Simulation summary

PdU2S4 (Fdd2) by r²SCAN -> volume 21.6 Å³ per atom [observed: volume = 21.10 Å³/atom (diffraction)]
CaCo2SiGe (I4mm), neutral Ca vacancy, 25-atom cell, from the pure elements by GGA-PBEsol -> defect formation energy 3.51 eV
Zn$_{0.743}$Pb$_{0.257}$Se (F$\bar{4}$3m, No. 216), configurationally random alloy by r²SCAN (remark: The cell didn't keep the structure that is given, since its atoms moved up to 1.6 Å from their sites and it was strained by 9%, so its values are those of a distorted form) -> energy of formation -0.71 eV per atom
C$_{16}$H$_{19}$FO (P2$_{1}$, No. 4) by HSE -> calculated band gap 4.80 eV
Sr3CeTh2N6 (C2/m) by r²SCAN -> volume 17.9 Å³ per atom
O6 Rh1 Sr2 Zn1 (P2$_{1}$/c, No. 14) by r²SCAN -> mean phonon frequency (Sr) 125 cm-1, mean phonon frequency (Zn) 174 cm-1, mean phonon frequency (Rh) 260 cm-1, mean phonon frequency (O) 372 cm-1
elpasolite Rb$_{2}$KScF$_{6}$ by r²SCAN -> gap slope with pressure 136 meV/GPa, calculated gap slope with log volume -5.36 eV, calculated least direct gap slope with log volume -5.36 eV, hydrostatic bulk modulus 39.5 GPa
W5Al2C3 (R-3m), -3% biaxial strain in the (11-20) plane by r²SCAN -> calculated band gap 0.00 eV
Pt8Zn2Al (C2/m) by r²SCAN -> states at Fermi level with spin-orbit coupling 0.71 per eV per atom, cohesive energy with spin-orbit coupling 4.77 eV/atom
Al1 Cu1 (P$\bar{6}$m2, No. 187) by r²SCAN -> volume 13.3 Å³ per atom [observed: Al1 Cu1 (C2/m): volume = 14.03 Å³/atom (diffraction)]
Ba1 Bi1 P1 (Cmcm, No. 63) by r²SCAN+rVV10 -> unscreened plasma energy of free electrons 5.51 eV, least unscreened plasma energy over polarisations 0.67 eV, lowest plasmon 11.54 eV, plasmonic quality −ε1/ε2 at 633 nm 1.8, sunlight absorbed by an opaque piece 38 %
(10$\bar{1}$4)-oriented La1 Li6 Sb3 surface (R$\bar{3}$m, No. 166) by r²SCAN -> surface energy 0.52 J/m²
C14H13CuN3OS (P-1) by r²SCAN+rVV10 -> magnetisation 0.036 T
Ti6ZnSn (P4/mmm), -3% uniaxial strain along [001] by r²SCAN -> density of states within about 0.4 eV of the Fermi level 1.227 states/eV per atom, energy relative to the unstrained cell 3.701 meV/atom, uniaxial stress, positive in tension -1.867 GPa
Co(0001) on LiYF4(101) (scheelite structure) by r²SCAN+rVV10 (remark: this method failed a lab check: a work of adhesion's change between two substrates) -> work of separation 0.51 J/m², work of adhesion (at most twice the metal's surface energy) 0.51 J/m², contact angle 143 degrees
Ge1 N1 Pd1 Sr1 (P4/nmm, No. 129) by r²SCAN (remark: metallic, and in good metals electrons carry most of the heat) -> electronic thermal conductivity by Wiedemann Franz at 300 K 21 W/(m K), bulk over shear modulus 2.20, longitudinal sound speed 4.99 km/s, transverse sound speed 2.65 km/s, mean sound speed 2.96 km/s, Debye temperature 337 K, minimum lattice thermal conductivity 0.84 W/(m K)
Mn2Co3Al (P-3m1), double counting: fixed, bands: r2scan, kelvin: 600, wavelength: 5000 by r²SCAN+DMFT at 600 K with a fixed double counting, paramagnetic, from the conductivity under 0.5 eV -> plasma energy of the conductivity under 0.5 eV by DMFT 3.51 eV
BeAs (Cmcm) by r²SCAN -> energy of formation -0.09 eV per atom
ordered Al$_{0.5}$Ga$_{1.5}$O$_{3}$ (Cm, No. 8) by r²SCAN -> volume 10.3 Å³ per atom
Pt1 Ti8 (I4/mmm, No. 139), on the lattice of Hf8Pt by SCAN+rVV10 -> density of states within about 0.2 eV of the Fermi level 2.195 states/eV per atom
SnCSi (Imm2) by GGA-PBEsol -> lowest optical phonon at the zone centre (negative if imaginary) 84.54 cm⁻¹
Bi1 Co1 Pt5 (P4/mmm, No. 123) by r²SCAN -> largest spin moment within a sphere 2.35 μB
Mn1 O8 Si2 Sr3 (P$\bar{3}$m1, No. 164) by r²SCAN+U -> elastic constant (C11) 174 GPa, elastic constant (C12) 75.2 GPa, elastic constant (C13) 53.9 GPa, elastic constant (C33) 253 GPa, elastic constant (C44) 50.5 GPa, elastic constant (C14) -6.3 GPa
F8 Hg1 Li1 Zn2 (Cmmm, No. 65) by r²SCAN shifted to the HSE06 gap -> refractive index at long wavelengths 2.01, electronic permittivity 4.05, birefringence at long wavelengths 0.793, birefringence at 589 nm 2.282, onset of direct absorption at 1 per μm 1.46 eV